Compound  Symmetry  Case  expt.  Functional  Result
CuAlTeSe  Cc  Cu monovacancy (VCu)  -  r2SCAN with HSE06 band edges  acceptor ionization energy (0/1-) 0.07 eV; (0/1-) level's depth below the conduction band minimum 2.09 eV
Y2ZnGe2  C2/m  -  -  r²SCAN  magnetic moment 0.0 μ_B/atom
CrVO4  Cc  -  CrVO4 (Cmcm): volume 11.38 Å³/atom (diffraction)  r2SCAN+U  volume 10 A^3/atom
BeCd3SeTe3  Pmm2  -  -  PBEsol  electron effective mass 0.09 mₑ